{"compound": "Pd4Al3", "space_group": "R-3", "method": "r2SCAN", "resistivity times mean free path along worst axis [×10⁻¹⁶ Ω m²]": 11.5}
{"compound": "SrCaGaSn", "space_group": "Amm2", "method": "r2SCAN", "shear modulus [GPa]": 28.5, "Young's modulus [GPa]": 68.4, "Poisson ratio": 0.20, "density [g/cm³]": 4.27, "hydrostatic bulk modulus [GPa]": 37.9, "universal anisotropy index": 0.17}
{"compound": "potassium tetracyanothallate(III)", "space_group": "I41/a", "method": "r2SCAN", "electrons per atom (filled shells, C 2p)": 2.5, "band centre from the valence band top (filled shells, C 2p) [eV]": -1.30, "electrons per atom (filled shells, N 2p)": 3.5, "band centre from the valence band top (filled shells, N 2p) [eV]": -0.99}
{"compound": "HfTi2Ni4Sb4", "space_group": "I-42m", "method": "r2SCAN", "mean Bader charge (Hf) [e]": 1.61, "mean Bader charge (Ti) [e]": 1.41, "mean Bader charge (Ni) [e]": -0.75, "mean Bader charge (Sb) [e]": -0.35}
{"compound": "NaLi3SiO4", "space_group": "I41/a", "system": "Fe replacing Li, crystallographic site 16f, atomic coordinates (0.0, 0.39, 0.32)", "method": "HSE06", "transition level above valence band (+2/+1) [eV]": 1.72, "transition level below conduction band (+2/+1) [eV]": 4.75, "transition level above valence band (+1/0) [eV]": 5.09, "transition level below conduction band (+1/0) [eV]": 1.39, "transition level above valence band (0/-1) [eV]": 6.38, "transition level below conduction band (0/-1) [eV]": 0.09}
{"compound": "Ta4BTe8", "space_group": "Pbam", "method": "r2SCAN+rVV10", "formation energy [eV/atom]": -0.47}
{"compound": "WSnS2Se2", "space_group": "R3m", "method": "MACE-MPA-0 (machine-learned potential)", "remark": "doubtful: it includes the strain energy of another functional's geometry", "formation energy [eV/atom]": -0.28}
{"compound": "TiAgAl5", "space_group": "P4/mmm", "method": "r2SCAN", "calculated band gap [eV]": 0.00}
{"compound": "WGeSi", "space_group": "Cmmm", "method": "PBEsol", "longitudinal speed of sound in a polycrystal [km/s]": 6.316, "transverse speed of sound in a polycrystal [km/s]": 3.959, "elastic Debye temperature [K]": 537.0}
{"compound": "Sb2Se2S", "space_group": "R3m", "method": "r2SCAN + spin-orbit coupling", "valence spin splitting [meV]": 22, "valence spin splitting coefficient α [eV Å]": 0.39, "conduction spin splitting [meV]": 49, "conduction spin splitting coefficient α [eV Å]": 1.1}
{"compound": "Hf2Ti3Sb2", "space_group": "C2/m", "method": "r2SCAN", "elastic constant (C46) [GPa]": 7.7}
{"compound": "WMo2Te4Se2", "space_group": "P-6m2", "method": "r2SCAN+rVV10", "hole mass (in the ab plane) [m_e]": 0.86, "hole mass (along c) [m_e]": 28}
{"compound": "NaAcNbN3", "space_group": "C2/c", "method": "r2SCAN", "energy above hull [meV/atom]": 7, "cohesive energy [eV/atom]": 5.38, "density [g/cm³]": 7.06, "formation energy with spin-orbit coupling [eV/atom]": -1.142}
{"compound": "TmBi2O4Cl", "space_group": "P4/mmm", "method": "r2SCAN+rVV10", "bulk modulus [GPa]": 86}
{"compound": "CaMg2Sb2", "space_group": "P-3m1", "method": "PET-OMat-S (machine-learned potential)", "mean lattice thermal conductivity at 300 K [W/(m K)]": 4.293, "lattice thermal conductivity across the c axis at 300 K [W/(m K)]": 4.352, "lattice thermal conductivity along the c axis at 300 K [W/(m K)]": 4.176, "mean lattice thermal conductivity at 300 K with a single isotope of each element [W/(m K)]": 4.333, "lab value": "thermal conductivity 4.55 W/(m K) (polycrystal, 295 K, laser flash)"}
{"compound": "MgAg2Au2Ga", "space_group": "Pmc21", "method": "r2SCAN", "states at the Fermi level per eV per atom of its element (Ag 4d)": 0.043, "states at the Fermi level per eV per atom of its element (Au 5d)": 0.071, "states at the Fermi level per eV per atom of its element (Ga 4s)": 0.095, "states at the Fermi level per eV per atom of its element (Ga 4p)": 0.45}
{"compound": "Ta2Ru2SbAs", "space_group": "Pm", "system": "121Sb Mössbauer spectrum", "method": "r2SCAN", "mean isomer shift against InSb [mm/s]": 3.14}
{"compound": "Im-3m Ta(100) on P4/mbm YB4(001), fit 3", "method": "r2SCAN+rVV10", "work of separation [J/m²]": 6.31, "shortest distance across [Å]": 2.25, "contact potential [eV]": -0.358}
{"compound": "La3PrZr4O14", "space_group": "R-3m", "method": "r2SCAN shifted to the HSE06 gap", "refractive index at long wavelengths": 2.03, "electronic permittivity": 4.12, "refractive index at 589 nm": 2.07, "birefringence at long wavelengths": 0.000, "birefringence at 589 nm": 0.000, "Abbe number": 40}
{"compound": "LiNbO2", "space_group": "R3m", "system": "F on O's site, site 3a at 0 0 0.42", "method": "r2SCAN with HSE06 band edges", "remark": "further charges may be stable", "zero phonon line (hole capture at charge 0) [eV]": 1.32, "relaxation energy (hole capture at charge 0) [eV]": 0.62, "mean phonon energy (hole capture at charge 0) [meV]": 35, "lower bound on the Huang Rhys factor (hole capture at charge 0)": 17.5, "classical barrier to nonradiative capture (hole capture at charge 0) [eV]": 0.20, "emission peak if radiative (hole capture at charge 0) [eV]": 0.70}
{"compound": "Yb2AlSi2", "space_group": "P4/mbm", "method": "r2SCAN", "rms displacement along one axis at 0 K (Yb) [Å]": 0.033, "rms displacement along one axis at 0 K (Al) [Å]": 0.057, "rms displacement along one axis at 0 K (Si) [Å]": 0.050}
{"compound": "Ba2AgAu4Ge3", "space_group": "P-4m2", "method": "r2SCAN", "states at the Fermi level [per eV per atom]": 0.41}
{"compound": "Zr2RuHg", "space_group": "P4/mmm", "system": "at the lattice parameters of Zr2RuZn", "method": "PBEsol", "lowest optical phonon at the zone centre (negative if imaginary) [cm⁻¹]": 103.3}
{"compound": "RuNiAl2", "space_group": "P4/mmm", "system": "(100) plane strained biaxially by +3%", "method": "PET-OMat-S (machine-learned potential)", "volume [Å³/atom]": 13.3}
{"compound": "NaBaH2F", "space_group": "Pnma", "method": "HSE06", "remark": "with a line 97% as strong at 721 cm⁻¹", "frequency of the strongest Raman line in HSE06 [cm⁻¹]": 523}
{"compound": "Ga4NP3", "space_group": "P3m1", "system": "uniaxially strained by +2% along [1-100], zero transverse strain", "method": "LDA", "energy relative to the unstrained cell [meV/atom]": 3.426, "uniaxial stress, positive in tension [GPa]": 3.164}
{"compound": "pre-perovskite lead titanate", "space_group": "I4/m", "system": "P = 10 GPa", "method": "HSE06", "calculated smallest direct gap [eV]": 3.038}
{"compound": "SrCa2Sb2", "space_group": "P-3m1", "method": "r2SCAN+rVV10", "bulk over shear modulus": 1.80, "longitudinal sound speed [km/s]": 3.94, "transverse sound speed [km/s]": 2.23, "mean sound speed [km/s]": 2.48, "Debye temperature [K]": 224, "minimum lattice thermal conductivity [W/(m K)]": 0.43}
{"compound": "YSb3S6", "space_group": "P21/m", "method": "r2SCAN, on the structure from r2SCAN+rVV10, of the electrons alone, at long wavelengths", "refractive index in r2SCAN": 2.993, "birefringence in r2SCAN": 0.440}
{"compound": "rhombohedral antimony telluride", "method": "r2SCAN+D4", "exfoliation energy [meV/Å²]": 16.5, "exfoliation energy without the dispersion term [meV/Å²]": 5.6}
{"compound": "Ga2AlPAs2", "space_group": "P3m1", "method": "r2SCAN", "lowest optical phonon at the zone centre (negative if imaginary) [cm⁻¹]": 61.11, "mean lattice thermal conductivity at 300 K [W/(m K)]": 37.12, "lattice thermal conductivity across the c axis at 300 K [W/(m K)]": 41.02, "lattice thermal conductivity along the c axis at 300 K [W/(m K)]": 29.31, "mean lattice thermal conductivity at 300 K with a single isotope of each element [W/(m K)]": 37.81}
{"compound": "Rb4CrSe4", "space_group": "P42/nmc", "method": "r2SCAN+rVV10 shifted to the HSE06 gap", "calculated onset above band gap [eV]": 0.11, "onset of direct absorption at 10 per μm [eV]": 2.22, "direct absorption at 589 nm [per μm]": 8.9, "efficiency of an ideal solar cell 0.5 μm thick by direct absorption [%]": 20.9}